Computed values

At the r2SCAN level, LaPtZn (No. 189) shows a volume-specific absorption cross-section σ_abs/V of a small sphere in H₂O (400–700 nm) of 22 μm²/μm³ and a volume-specific absorption cross-section σ_abs/V of a small sphere in H₂O (700–1350 nm) of 5.9 μm²/μm³.
At the r2SCAN and r2SCAN+rVV10 level, SrLaAgTe3 (Cmcm) shows a total (electronic + ionic) dielectric constant of 16.
At the r2SCAN+rVV10 level, the (010) BiCuO2 surface (No. 11) (terminated by BiCuO2 over BiCuO2) shows a specific surface energy of 0.7 J/m².
At the PBEsol level, AlBiO4 (No. 65) shows a frequency of the lowest Γ-point optical mode (negative values denote imaginary frequencies) of 103.8 cm^-1.
At the r2SCAN+rVV10 level, C3H6N7NaO2 (No. 15) shows a volume per atom of 10 Å^3/atom. As measured, C3H6N7NaO2 (C2/c) has a volume of 10.37 Å³/atom (150 K, diffraction).
According to HSE06, CsTl2AcCl6 (No. 146) has a calculated Eg^dir of 5.32 eV, a calculated band gap including spin-orbit coupling of 4.74 eV and a calculated spin-orbit-corrected direct band-gap energy of 4.95 eV.
At the r2SCAN with HSE06 band edges level, the V_Ca defect in CaAgScS3 (No. 11) (remark: further charges may be stable) shows a zero-phonon line for electron capture in charge state +2 of 1.00 eV and an E_rel (e⁻ capture at q = +2) of 1.15 eV.
At the r2SCAN+rVV10 level, C13H8Cu2N3O4 (No. 9) shows an average QTAIM charge of Cu of 0.96 e, an average QTAIM charge of C of 0.49 e, an average QTAIM charge of O of -1.24 e, an average QTAIM charge of N of -1.37 e and an average QTAIM charge of H of 0.11 e.
At the PBEsol level, Y3Ni2Ag (P4/mmm) shows a frequency of the lowest Γ-point optical mode (negative values denote imaginary frequencies) of 57.98 cm^-1.
At the r2SCAN+U level, Li6MnFe3(PO4)6 (No. 1) shows an electric field gradient Vzz at Mn of -5.75 ×10²¹ V/m², a Mn quadrupolar asymmetry parameter ηQ of 0.38, an absolute value of the nuclear quadrupole coupling constant of manganese of 45.9 MHz and a highest Mn NQR frequency of 13.4 MHz.
At the SevenNet-l3i5 (machine-learned potential) level, Rh4Sb4SeS3 (R3) (+3% biaxial strain in the (0001) plane) shows a volume per atom of 20 Å^3/atom.
According to r2SCAN, LaMo2Ge2C (No. 123) has a N(EF) of 0.47 per eV per atom.
At the r2SCAN level, the (100) Hf4BN3 surface (No. 221) (remark: on the Hf2BN side of (100), next to B and Hf, at a higher saddle than the lowest, with the bond at 1.28 Å) shows a r2SCAN TS energy for N2 dissociation relative to the gas-phase molecule and clean surface of 1.034 eV.
According to PBEsol, LiLuSiCO6 (R3) (remark: doubtful: the cell and its end members may not have kept one structure) has an enthalpy of mixing ΔH_mix from the R-3 end members LiLuC2O6 and LiLuSi2O6 of 128.6 meV/atom.
At the r2SCAN with spin–orbit coupling level, electron transport in GaV3O9 (No. 15) shows a S at carrier concentration 1e+18 cm⁻³ and T = 900 K of -779 uV/K, a S at carrier concentration 1e+19 cm⁻³ and T = 900 K of -580 uV/K, a S at carrier concentration 1e+20 cm⁻³ and T = 900 K of -382 uV/K and a S at carrier concentration 1e+21 cm⁻³ and T = 900 K of -183 uV/K.
At the r2SCAN+rVV10 level, a cubic CaS (100)/tetragonal ZnAl2Se4 (100) stack shows a work per unit area to separate the interface into two free surfaces of 0.226 J/m², a closest atomic contact across the interface of 3.36 Å and a dipole-induced potential shift at the interface of 0.143 eV.
At the r2SCAN level, SrGeV2O8 (No. 15) shows a shear modulus G of 39.3 GPa, an E-modulus of 100 GPa, a negative ratio of transverse to axial strain of 0.27, a mass density of 3.93 g/cm3, a bulk modulus (K) of 66.2 GPa and a universal anisotropy index A^U of 0.97.
According to r2SCAN+rVV10, TaOsTe4 (No. 31) has a N(EF) of 0.36 per eV per atom.
According to r2SCAN, Mg2CoGa (No. 194) has a Bader volume averaged over Mg sites of 7.0 Å³, a Bader volume averaged over Co sites of 28.9 Å³ and a Bader volume averaged over Ga sites of 23.7 Å³.
At the r2SCAN with HSE06 band edges level, interstitial Li in Li8PbO6 (R-3) (remark: further charges may be stable) shows a number of singly occupied orbitals in the +1 charge state of 0.00 and a number of singly occupied orbitals in the 0 charge state of 1.
According to r2SCAN with HSE06 band edges, a-ZrO2 with a crystalline ScTa overlayer, interfacial oxygen 4.5 nm⁻² (remark: a learned potential made the glass; doubtful) has a Schottky barrier height for holes of 4.319 eV.
At the r2SCAN with HSE06 band edges level, the Pm_Ba defect in BaTi2O5 (No. 62) (remark: further charges may be stable) shows a N_unpaired (excluding 4f, q = +1) of 0.00 and a N_unpaired (excluding 4f, q = 0) of 1.
At the r2SCAN level, La3NbO4S3 (No. 33) shows an average QTAIM charge of La of 2.07 e, an average QTAIM charge of Nb of 2.64 e, an average QTAIM charge of O of -1.26 e and an average QTAIM charge of S of -1.26 e.
At the r2SCAN level, melt-quenched amorphous Si18.5Al17.8O63.7 (remark: a learned potential made the glass) shows an εs of 5.74.